Computed values

CrCuF6 (space group P-1, #2) by hybrid DFT (HSE06) => computed bandgap 3.08 eV
BeMnGeTe4 (space group I-4) by r²SCAN+rVV10 => mean atomic volume 29.4 Å3/atom
InTi2N (space group P63/mmc, #194) by r²SCAN with the coupling to phonons => electronic specific heat coefficient γ calculated with r2SCAN 7.31 mJ/(mol K²)
OsSr2H6 (space group Fm-3m, #225) by r²SCAN+rVV10 => mean atomic volume 12.1 Å3/atom
TaCsSe3 (space group P63mc, #186) by r²SCAN+rVV10 => formation energy -1.17 eV atom⁻¹
HfO2: monoclinic HfO2 with 1 F, 3 O and 1 Si added, and 1 Hf removed, in charge state −1, structure 520d21 by PBEsol => ΔE vs. initial structure -2.68 eV
NiCo2Si (space group F-43m, #216) by DFT (r2SCAN) => formation energy -0.22 eV atom⁻¹
PdCo2, (001) film, roughly 12 Å in thickness, a {110} face of the cubic parent, outermost cobalt substituted with nickel by DFT-PBEsol => WF 4.59 eV
Al2PbO4 (space group Ama2, #40) by hybrid DFT (HSE06) => computed bandgap 5.27 eV
KN3 (space group R-3m, #166) by DFT (r2SCAN) => mean atomic volume 16.6 Å3/atom; vs experiment: KN3 (I4/mcm): volume 16.62 Å³/atom (diffraction)
zinc-blende ZnS, uniaxial strain ε = -1.6% along [110] by DFT-PBE => mean atomic volume 20.1 Å3/atom; vs experiment: unstrained ZnS (F-43m): volume 19.09 Å³/atom (diffraction)
In2ZnPd3 (space group P4/mmm, #123) by DFT (r2SCAN) => magnetic moment 0.00 μB per atom
Al2PrLa (space group Fm-3m, #225) by a learned potential, harmonic, on a structure that the potential relaxed and DFT didn't => lowest zone-center optical phonon frequency (MLIP, imaginary shown as negative) 131 cm^-1, MLIP highest zone-center phonon frequency without the non-analytical correction 236 cm^-1, MLIP-predicted frequency of the softest cell-doubling mode (negative for an unstable mode) 27 cm^-1, largest imaginary phonon frequency from a machine-learning potential (given as negative, 0 if none) 0 cm^-1, highest phonon frequency from a machine-learned interatomic potential 249 cm^-1, MLIP-predicted mean phonon wavenumber 150 cm^-1
SrI2 (space group Fm-3m, #225) by DFT (r2SCAN) => crystal density 4.36 g/cm3, cohesive energy (E_coh) 3.34 eV atom⁻¹; vs experiment: SrI2 (Pbca): density 4.55 g/cm³, cohesive energy 234.3 kcal/mol, or 3.387 eV per atom (298 K)
MgZnO2 (space group P3m1), (11-20) surface, 6.6 Å film by HSE06@PBE => valence band maximum below the vacuum level 7.30 eV
α-PbO (space group P4/nmm, #129), sheet, 3-layer by DFT (LDA) => energy of cleavage 0.33 J m-2
K3OI (space group Pm-3m), at 4 GPa by DFT-PBEsol => orientationally averaged effective hole mass (harmonic average) 1.097 mₑ
Be4MnSc (space group F-43m, #216), double counting: fixed, kelvin: 600 by PBEsol+DMFT at 600 K with a fixed double counting => magnetic-ion share of the DMFT DOS at the gap edge where that share is smaller (0 if gapless or if a wide band sets the gap) 0.0 %
alpha-AgVO3 (space group C2/c) by DFT (r2SCAN) => formation energy -1.85 eV atom⁻¹
Dy4Li6S9 (space group R3m, #160) by DFT (r2SCAN) => mean atomic volume 20.5 Å3/atom
TaLi2SbO6 (space group R3, #146) by DFT (r2SCAN) => high-frequency relative permittivity 4.22, min. optical phonon freq. (Γ point) 174 cm^-1, highest Γ-point phonon frequency including LO–TO splitting 865 cm^-1, lowest polar phonon frequency 174 cm^-1, static birefringence 1.22
ScBN2 (space group Aem2, #39), in the GaBN2 lattice by vdW-DF-C09 => electron band mass 0.49 mₑ
Fe3Cs4I5O24 (space group P2, #3) by r²SCAN+U => crystal density 5.31 g/cm3, formation energy ΔE_cp relative to the most competing phases 49 meV/atom
PtSrBaNa (space group P3m1, #156) by DFT (r2SCAN) => crystal density 4.26 g/cm3, cohesive energy (E_coh) 3.14 eV atom⁻¹, Fermi-level density of states 0.61 per eV per atom